Calculated properties

Formula; Space group; Functional; Remark; Theoretical band gap [eV]; lab value
YICl; C2/m, No. 12; HSE06; -; 1.0; -
RePbO₄Cl; Pmn2₁, No. 31; HSE06; -; 4.5; -
ScLaO₃; R3̄, No. 148; HSE06; -; 5.5; ScLaO3 (Pnma): band gap 6.0 eV (onset of optical conductivity)
Ca2Pb; Pnma; PBEsol; doubtful: it relaxed to a cell whose proportions differ from the given one's by over 8%; 0.0; band gap 0.46 eV (temperature dependence of resistivity)